When LiN3 (space group R-3m, no. 166) is calculated with LDA (remark: without LO-TO splitting), the ω_max(Γ) is 2246 cm-1. When LiN3 (C2/m) is measured, the highest zone-centre phonon is 2092 cm⁻¹ (infrared-active asymmetric azide stretch).
We ran r²SCAN on zinc-blende GaSb (space group F-43m) (+0.8% biaxial strain in the (111) plane) (remark: without LO-TO splitting) and found that its ω_max(Γ) is 222 cm-1. Measurements on GaSb (F-43m) find a highest zone-centre phonon of 226 cm⁻¹ (by Raman scattering, on a bulk sample).
When Sr2Mg(BO3)2 (space group C2/m, no. 12) is calculated with r²SCAN (remark: without LO-TO splitting), the ω_max(Γ) is 1272 cm-1.
When CO2 (space group Pa-3) (at 4 GPa) is calculated with PET-OMAD-S+D3(BJ) (machine-learned potential) (remark: without LO-TO splitting), the ω_max(Γ) is 2392 cm-1. In the lab, CO2 (alpha-CO2 (cubic), Pa-3) shows a highest zone-centre phonon of 2344 cm⁻¹ (film, 65 K, infrared transmission spectroscopy).
We ran GGA-PBEsol on LuScTa2O8 (space group C2) (remark: without LO-TO splitting) and found that its ω_max(Γ) is 806 cm-1.
When EuCu2Sn2 (space group C2/m) is calculated with MACE-MPA-0 (machine-learned potential) (remark: without LO-TO splitting), the ω_max(Γ) is 188 cm-1.
We ran GGA-PBEsol on Zr3Sc3Ru2Pd4 (space group I4/mmm, no. 139) (-1.6% (110) biaxial strain) (remark: without LO-TO splitting) and found that its ω_max(Γ) is 267 cm-1.
When CaMnF6 (space group P312, no. 149) is calculated with GGA-PBEsol (remark: without LO-TO splitting), the ω_max(Γ) is 614 cm-1.
We ran r²SCAN on Al4As3Sb (space group Pmm2, no. 25) (+0.5% (001) biaxial strain) (remark: without LO-TO splitting) and found that its ω_max(Γ) is 377 cm-1.
We ran r2SCAN+rVV10 on WMoTeSeS2 (space group P3m1, no. 156) (remark: without LO-TO splitting) and found that its ω_max(Γ) is 450 cm-1.
We ran r2SCAN+rVV10 on K2Pd3Se4 (space group Fddd, no. 70) (remark: without LO-TO splitting) and found that its ω_max(Γ) is 257 cm-1.
We ran r2SCAN+U on Ca2Ni3O8 (space group C2/m, no. 12) (remark: without LO-TO splitting) and found that its ω_max(Γ) is 682 cm-1.
When Sr4Te3Se (space group P2/c) is calculated with r2SCAN+rVV10 (remark: without LO-TO splitting), the ω_max(Γ) is 157 cm-1.
When AlB2P3 (space group P3m1, no. 156) is calculated with GGA-PBEsol (remark: without LO-TO splitting), the ω_max(Γ) is 748 cm-1.
When MgS (space group P4_2/mnm, no. 136) (+1% (110) biaxial strain) is calculated with r²SCAN (remark: without LO-TO splitting), the ω_max(Γ) is 363 cm-1. In the lab, unstrained MgS (Fm-3m) shows a highest zone-centre phonon of 240 cm⁻¹ (infrared spectroscopy).
When In2Al2PAs3 (space group P-4m2, no. 115) is calculated with PET-OMat-S (machine-learned potential) (remark: without LO-TO splitting), the ω_max(Γ) is 360 cm-1.